compound, symmetry, system, measured, functional, remark, result
Cd5OTe4, "I-4m2, tetragonal", -, -, GW (G₀W₀@r2SCAN), -, computed band gap 1.26 eV
Nb2AlC contact to InGaP2 (001), -, -, -, r2SCAN with HSE06 band edges, this method failed its lab check, electron barrier 0.54 eV; hole barrier 1.19 eV
manganese cobalt zinc nitride MnCo2ZnN, "P4/mmm, tetragonal", -, -, r²SCAN, -, field gradient Vzz (Mn) -8.17 ×10²¹ V/m²; field gradient's asymmetry (Mn) 0.00; quadrupole coupling size (Mn) 65.2 MHz; highest NQR line (Mn) 19.6 MHz; field gradient Vzz (Co) 4.17 ×10²¹ V/m²; field gradient's asymmetry (Co) 0.36
"NaNbO3/K0.5Ag0.5TaO3 heterojunction, (001) orientation, at the in-plane lattice constant of SrTiO3", -, -, -, a dielectric-dependent hybrid + SOC, -, hole barrier from the first layer into the second -0.391 eV; computed first layer's gap 3.481 eV; computed second layer's gap 3.496 eV
scandium platinum silicide ScPt2Si, "Cmcm, orthorhombic", p-type carriers, -, r2SCAN + SOC, "The undoped crystal's own electrons and holes change the coefficient by 10 μV/K or more up to 10²¹ per cm³ at 300 K, up to 10²¹ at 600 K and up to 10²¹ at 900 K, and the second set's often at heavier doping and lower temperature too. Those values hang on the overlap, and on giving electrons and holes the same relaxation time", highest power factor over relaxation time (300 K) 0.37 ×10¹⁰ W/(m K² s); highest power factor over relaxation time (600 K) 0.90 ×10¹⁰ W/(m K² s); highest power factor over relaxation time (900 K) 1.3 ×10¹⁰ W/(m K² s)
corundum-type Al2O3 (0001)/Sb (0001) interface, -, -, -, r2SCAN+rVV10 with HSE06 band edges, -, electron barrier 5.03 eV
manganese orthostannate, "Imma, orthorhombic", for T = 600 K, -, r2SCAN+U, -, lattice thermal conductivity within one 100 nm grain (a) 3.7 W/(m K); lattice thermal conductivity within one 100 nm grain (b) 5.1 W/(m K); lattice thermal conductivity within one 100 nm grain (c) 3.6 W/(m K)
cyanobenzene, "Pc, monoclinic", -, -, HSE, -, computed band gap 4.45 eV
orthorhombic perovskite YScO3 (100)/orthorhombic InS (100), -, -, -, r2SCAN+rVV10 with HSE06 band edges, -, valence offset (film less substrate) -1.06 eV; conduction offset (film less substrate) 3.36 eV
ZrMnFe intermetallic, "Cmcm, orthorhombic", -, -, r²SCAN, -, density 7.31 g/cm³; energy above competing phases 63 meV/atom; cohesive energy 4.65 eV/atom; states at Fermi level 0.95 per eV per atom
Zn8TeSe7, F-43m, "F on Se's site, site 24g at 0.5 0.25 0.25", -, HSE, -, transition level above valence band (+1/-1) 1.80 eV; transition level below conduction band (+1/-1) 0.33 eV
scandium telluride ScTe3, "P21/m, monoclinic", -, -, r2SCAN+rVV10, -, "barrier to sliding 3.92 meV/Å²; barrier to sliding, at the harder gap if there are two 3.92 meV/Å²"
BaAgSF, "P4/nmm, tetragonal", -, -, r²SCAN, -, "rms displacement at 298 K (Ag, c) 0.140 Å; rms displacement at 298 K (Ag, perpendicular to c) 0.154 Å; rms displacement at 298 K (Ba, c) 0.101 Å; rms displacement at 298 K (Ba, perpendicular to c) 0.094 Å; rms displacement at 298 K (S, c) 0.111 Å; rms displacement at 298 K (S, perpendicular to c) 0.103 Å"
strontium tetraborate, "Pmn21, orthorhombic", -, volume 8.42 Å³/atom (diffraction), r2SCAN0, -, volume 8.2 Å³/atom
SrPd2Sn intermetallic, "R-3m, rhombohedral", -, -, r²SCAN, -, quadrupole coupling size (Pd) 149 MHz; highest NQR line (Pd) 44.7 MHz; field gradient Vzz (Sn) 18.2 ×10²¹ V/m²; field gradient's asymmetry (Sn) 0.00
La11Pd4Al9 intermetallic, "Cmmm, orthorhombic", -, -, r²SCAN, -, states at the Fermi level per eV per atom of its element (La 5d) 0.63; states at the Fermi level per eV per atom of its element (La 4f) 0.092; states at the Fermi level per eV per atom of its element (Pd 4d) 0.12; states at the Fermi level per eV per atom of its element (Al 3p) 0.37